Simulation summary

Formula; Symmetry; System; Method; Remark; Result; experimental value
Ga substituting for Ge or Si at the interface between Si0.5Ge0.5 and the Ge(001) substrate; -; sheet concentration of 0.78×10¹⁴ atoms/cm²; DFT-r2SCAN; the alloy is an ordered stand-in; "segregation energy (from the interior of Ge) 0.03 eV; segregation energy (from the interior of Si0.5Ge0.5) -0.16 eV"; -
rutile germanium oxide; P42/mnm; applied [001]–[110] shear of +4.5%; DFT (LDA); -; "lowest optical phonon at the zone centre (negative if imaginary) 147.5 cm⁻¹; mean electronic relative permittivity 4.311; long-wavelength refractive index (mean over directions) 2.076"; "unstrained GeO2 (P42/mnm): electronic permittivity 4.1 (in the basal plane); unstrained GeO2 (tetragonal, rutile, P42/mnm): refractive index 2.05"
AgBiP2O7; P21/c; -; DFT-r2SCAN; -; "field gradient Vzz (Ag) 7.08 ×10²¹ V/m²; field gradient's asymmetry (Ag) 0.97; field gradient Vzz (Bi) -18.9 ×10²¹ V/m²; field gradient's asymmetry (Bi) 0.65; quadrupole coupling size (Bi) 193 MHz; highest NQR line (Bi) 31.1 MHz"; -
La2CuAg3Sn4; P-4m2; -; DFT-r2SCAN; -; states at the Fermi level 0.38 per eV per atom; -
GdRh3; R-3m; neutral Rh vacancy; DFT-r2SCAN; -; change of the net moment by a vacancy -0.47 μB; -
La3AgO6; P2/m; Eu on La's site, site 2n at 0.39 0.5 0.23; r2SCAN with HSE06 band edges; further charges may be stable; "zero phonon line (electron capture at charge +1) 1.83 eV; relaxation energy (electron capture at charge +1) 0.33 eV; mean phonon energy (electron capture at charge +1) 48 meV; lower bound on the Huang Rhys factor (electron capture at charge +1) 6.8; classical barrier to nonradiative capture (electron capture at charge +1) 1.74 eV; emission peak if radiative (electron capture at charge +1) 1.51 eV"; -
MnFe2; C2/m; -; DFT-r2SCAN; -; "field gradient Vzz (Mn) 1.79 ×10²¹ V/m²; field gradient's asymmetry (Mn) 0.47; quadrupole coupling size (Mn) 14.3 MHz; highest NQR line (Mn) 4.11 MHz"; -
Y3IrPt2In2Sn; Amm2; -; DFT-r2SCAN; -; "shear modulus 41.8 GPa; Young's modulus 112 GPa; Poisson ratio 0.34; density 10.3 g/cm³; hydrostatic bulk modulus 114 GPa; universal anisotropy index 0.55"; -
GdYCu2O4; R-3m; -; DFT-r2SCAN; -; "largest atomic moment 6.85 μB; magnetisation 0.00 T; lead of parallel spins over the best other order -5 meV per magnetic atom"; -
alpha-sodium molybdate(310) surface; -; -; DFT-r2SCAN; -; surface energy 0.7 J/m2; -
Ca2YNpO6; R3; -; DFT-r2SCAN; -; "hole mass (in the ab plane) 38 m_e; hole mass (along c) 31 m_e"; -
lithium nitride hydride; I41/a; -; DFT-r2SCAN; without LO-TO splitting; highest zone-center phonon frequency 904 cm-1; highest zone-centre phonon 775 cm⁻¹ (powder, Raman spectroscopy)
GaAlAsP; R3m; -; r2SCAN with spin–orbit coupling; -; "undoped Seebeck coefficient (a, 900 K) -198 μV/K; undoped Seebeck coefficient (c, 900 K) -506 μV/K"; -
Li4I2BrCl; Pmn21; -; r2SCAN+rVV10; -; "hole mass (along a) 0.46 m_e; hole mass (along c) 4.5 m_e; hole mass (along b) 17 m_e"; -
La2RuIr3Si4; P-4m2; Ru-99 Moessbauer spectrometry; DFT-r2SCAN; -; "isomer shift against Ru metal (Ru) -0.32 mm/s; quadrupole coupling (Ru) 0.57 mm/s; field gradient Vzz (Ru) 7.33 ×10²¹ V/m²; field gradient's asymmetry (Ru) 0.00"; -
Sc6Sn2Ge; P-62m; -; DFT-r2SCAN; -; "resistivity times mean free path along worst axis 115 ×10⁻¹⁶ Ω m²; spin polarisation of current 84 %"; -